Lu (P63/mmc): calculated and measured properties

Heat capacity at 300 K. Experiment gives 26.9 J/(mol K) (heat capacity, hcp, 298 K), 27.1 J/(mol K) (heat capacity, hcp, 293 K) and 26.86 J/(mol K) (heat capacity, 298.15 K). Calculations give 25.85 J/(K mol Lu) with PBEsol and 24.8 J/(K mol Lu) with PET-OMAD-S (machine-learned potential).

Density. Measurements give 9.84 g/cm³ (α, hcp, 293 K), 9.85 g/cm³ (hcp, 293 K), 9.841 g/cm³ (298 K) and 9842 kg/m³, or 9.842 g/cm³ (hexagonal). Calculations give 9.97 g/cm³ with r2SCAN, 9.963 g/cm³ with PBE, 10.09 g/cm³ with r²SCAN+rVV10 and 10.56 g/cm³ with PBEsol.

Debye temperature. In the lab it is 183 K (compiled low-temperature limit) and 185 K (hcp). Calculations give 216 K with PBE0, 200 K with vdW-DF-cx, 186 K with vdW-DF2, 186 K with revPBE, 196 K with optB88-vdW, 200 K with PBEsol, 199 K with MS2, 192 K with PBE, 191 K with BEEF-vdW, 186.9 K with r2SCAN, 199 K with OFR2, 209 K with HSE06, 152.5 K with PET-MAD-S 1.6 (machine-learned potential) and 205 K with LDA.

Longitudinal speed of sound. Measurements give 2.765 km/s (293 K). Calculations give 2.99 km/s with vdW-DF2, 3.06 km/s with rVV10, 3.048 km/s with PBEsol, 2.94 km/s with revPBE, 3.08 km/s with MS2, 3.04 km/s with rev-vdW-DF2, 2.95 km/s with BLYP, 3.13 km/s with r²SCAN+rVV10, 3.03 km/s with optB88-vdW, 2.951 km/s with r2SCAN, 3.04 km/s with optB86b-vdW, 3.08 km/s with LDA, 3 km/s with PBE and 3.13 km/s with r²SCAN+D3.

Bulk modulus. Measurements give 47.6 GPa (hcp), 47.4 GPa (298 K), 50 GPa and 48 GPa (polycrystal, 298 K). Calculations give 50.46 GPa with PBEsol, 55.4 GPa with LDA, 46.8 GPa with BEEF-vdW, 42.14 GPa with PET-MAD-S 1.6 (machine-learned potential), 43.9 GPa with revPBE, 47.9 GPa with r2SCAN, 38.9 GPa with PET-OMat, Reuss's bound at 300 K, on a structure that the potential relaxed and DFT didn't, 49.7 GPa with PBE+D3, 49.2 GPa with PBE0, 49.8 GPa with rev-vdW-DF2, 46.9 GPa with PBE, 47.7 GPa with HSE06, 49.6 GPa with OFR2 and 47.55 GPa with PET-OMAD-S (machine-learned potential).

Grüneisen parameter at 300 K. Experiment gives 1.15 (hcp). Calculations give 0.942 with PET-OMAD-S (machine-learned potential) and 0.854 with PBEsol.